Computed values

compound; space group; case; functional; remark; result; experiment
Y2In3Si; Pmm2, No. 25; -; r2SCAN; -; theoretical density 6.30 g/cc; -
Fr3Ce(PO4)2; P-3m1, No. 164; -; r2SCAN+U; -; "magnitude of the Ce spin magnetic moment with spin-orbit coupling 0.94 Bohr magnetons; total ms (with SOC) 0.99 μB per formula unit"; -
V3W3Al2; R32, No. 155; -; r2SCAN; -; "average V Bader charge 0.67 e; average W Bader charge -1.41 e; average Al Bader charge 1.10 e"; -
Rb4CeDy3S8; R-3m; -; r2SCAN+rVV10 shifted to the HSE06 gap; 4f levels left out; "energy at which direct absorption first reaches 1 per micrometre 5.24 eV; theoretical energy difference ΔE (absorption onset minus band gap) 2.42 eV; energy at which direct absorption first reaches 10 per micrometre 5.44 eV; absorption coefficient at 589 nm from direct transitions 0.00 per μm; theoretical maximum power conversion efficiency of a 0.5 μm thick solar cell from direct absorption 2.7 %"; -
trilithium tantalate (Li3TaO4); C2/m, No. 12; -; HSE06; -; theoretical energy gap 4.34 eV; Li3TaO4 (alloy, Fm-3m): band gap = 4.65 eV
Ti3PdAl4; P4/mmm, No. 123; -; r2SCAN, from the Fermi surface; -; direction-averaged plasma frequency 3.93 eV; -
InSb1−xNx (x = 0.022); F-43m, No. 216; random solid solution; r2SCAN+rVV10; -; "average indium–antimony nearest-neighbour (NN) separation 2.82 Å; average indium–nitrogen nearest-neighbour (NN) separation 2.25 Å"; -
CuHgH2F6; P21/c; -; r2SCAN shifted to the HSE06 gap; -; "zero-frequency electronic refractive index 1.51; ε_inf 2.29; refractive index at 589 nm 1.53; long-wavelength refractive-index anisotropy 0.139; birefringence at 589 nm 0.147; Abbe no. 53"; -
V(BF4)F; C2/c; -; r2SCAN+U and HSE06; has imaginary modes; "ε_inf 1.91; phonon contribution to the static permittivity 1.36; optical index n 1.38; birefringence magnitude 0.043; sub-bandgap reflectance 0.026; αel 5.12 Å³ per formula unit"; -
Ag8ZnGa6; R-3, No. 148; -; r2SCAN; -; formation energy from the elements 0.05 eV per atom; -
spinel zinc iron oxide; -; -; HSE06; -; "modulus of elasticity in shear (isotropic) 79.1 GPa; E_iso 208 GPa; isotropic Poisson ratio ν 0.314; elastic stiffness coefficient c11 259 GPa; elastic stiffness coefficient c12 150 GPa; elastic stiffness coefficient c13 150 GPa"; shear modulus = 62.5 GPa (single crystal, Hill average of ultrasonic elastic constants of Watanabe et al.), C11 = 250.5 GPa (ultrasonic phase comparison), C12 = 148.4 GPa (ultrasonic phase comparison)
NbRhSn half-Heusler; -; uniaxial strain ∥ [111]: -0.75%; evGW0@r2SCAN; -; theoretical energy gap 1.01 eV; -
FrNbOBr4; C2, No. 5; -; vdW-DF-cx; -; "theoretical maximum bandgap in the neighbourhood of the Fermi energy 1.806 eV; theoretical E_gap (HOMO-LUMO) 1.806 eV"; -
Pd2Ni6N (111) surface; Fm-3m, No. 225; 16.9 Å thick film; r2SCAN; -; "average nearest-neighbor distance ⟨dNN⟩ 2.027 Å; geometric slab thickness excluding atomic radii 15.02 Å; shortest nearest-neighbor distance 1.841 Å"; -
CsNaLiBr3; Cmcm, No. 63; -; HSE06; -; theoretical energy gap 5.77 eV; -
Sc2Zn3; Cmcm, No. 63; -; r2SCAN; -; volume per atom 17.9 Å^3/atom; -
K4PdPtAs2; C2/m, No. 12; -; r2SCAN+rVV10; -; "μ_Pd 0.10 Bohr magnetons; μ_Pt 0.22 Bohr magnetons; μ_As 0.11 Bohr magnetons"; -
Bi3InMo2O12; C2/c; at 300 K; r2SCAN; -; "phonon frequency at which cumulative κ_lat reaches 50% of the total 38 1/cm; phonon frequency at which cumulative κ_lat reaches 90% of the total 303 1/cm"; -
BiIrS2; P3m1, No. 156; -; r2SCAN+rVV10; -; "layer thickness between outermost atomic planes 4.99 Å; lattice strain on going from bulk to free-standing monolayer 0.0 %; centre-to-centre layer separation in the crystal 7.87 Å; distance of closest approach between atoms of different layers 3.48 Å"; -
Sr2AgAuO4; C2/m; electrons; HSE06 with spin–orbit coupling; -; "Seebeck coefficient at 300 K and a carrier concentration of 1e+18 cm⁻³ -613 μV K⁻¹; Seebeck coefficient at 300 K and a carrier concentration of 1e+19 cm⁻³ -415 μV K⁻¹; Seebeck coefficient at 300 K and a carrier concentration of 1e+20 cm⁻³ -221 μV K⁻¹; Seebeck coefficient at 300 K and a carrier concentration of 1e+21 cm⁻³ -65 μV K⁻¹"; -
tungsten disulfide/HfSSe vdW heterojunction; -; -; r2SCAN+rVV10 with HSE06 band edges; this method failed a lab check: barrier for holes; VBM of HfSSe relative to WS2 -0.339 eV; -
Cs2Li3GaO4; Ibam, No. 72; at a temperature of 300 K; r2SCAN; -; "lattice contribution to the thermal conductivity 3.2 W/mK; κL (isotopically pure) 3.2 W/mK; polycrystalline lattice thermal conductivity (100 nm grain size) 2.8 W/mK; phonon thermal diffusivity Dph 1.4 mm²/s; ρc_v 2.24 MJ/(m³ K); heat-capacity-weighted mean anharmonic linewidth relative to frequency (%) 3.4"; -
Cu5Te2Se2; C2/m, No. 12; -; r2SCAN; -; N(EF) with SOC 0.63 per eV per atom; -
Cs2SrSnGeSe4; Cm, No. 8; -; ωB97X; -; theoretical energy gap 5.31 eV; -